[WC] rock-salt CaO (Fm-3m): V/N = 13.6 A^3/atom; vs lab value: volume = 13.92 Å³/atom (298 K, diffraction)